Simulation summary

crystal  space group  system  method  remark  result  experiment
Al2Fe3  No. 47  (051) surface plane  DFT-r2SCAN  -  surface energy 1.84 J/m²  -
CdCoF6Fe  No. 102  -  r²SCAN+U  -  net magnetic moment 0.11 μB per atom  -
K3DyAs2S8  C2/c  (11-1) surface, ending in half a plane of K over K and S, from the bulk band edges  DFT-HSE06  4f levels left out  surface ionization energy 4.87 eV  -
Co3CuPt2  No. 12  -  EAM (force field)  -  volume 12.2 Å³ per atom  -
Sc3IrPd2Sn3  P-62m  -  DFT-r2SCAN  -  interband ε2 (3 eV) 16; interband ε2 (5 eV) 9.1  -
MgRu2O6  P-31m  -  DFT-r2SCAN  -  quadrupole coupling size (Ru) 13.7 MHz; highest NQR line (Ru) 4.11 MHz; field gradient Vzz (O) -5.11 ×10²¹ V/m²; field gradient's asymmetry (O) 0.41; quadrupole coupling size (O) 3.17 MHz; highest NQR line (O) 0.921 MHz  -
CaO2 (calcium peroxide)  No. 15  holes  r²SCAN+SOC  -  highest power factor over relaxation time (300 K) 6.0 ×10¹⁰ W/(m K² s); highest power factor over relaxation time (600 K) 18 ×10¹⁰ W/(m K² s); highest power factor over relaxation time (900 K) 32 ×10¹⁰ W/(m K² s)  -
Ag3AuTe2  I4132  -  DFT-r2SCAN  -  theoretical least direct gap with spin-orbit coupling 0.31 eV  band gap = 0.58 eV (cubic petzite, powder, 300 K, UV-Vis-NIR diffuse reflectance)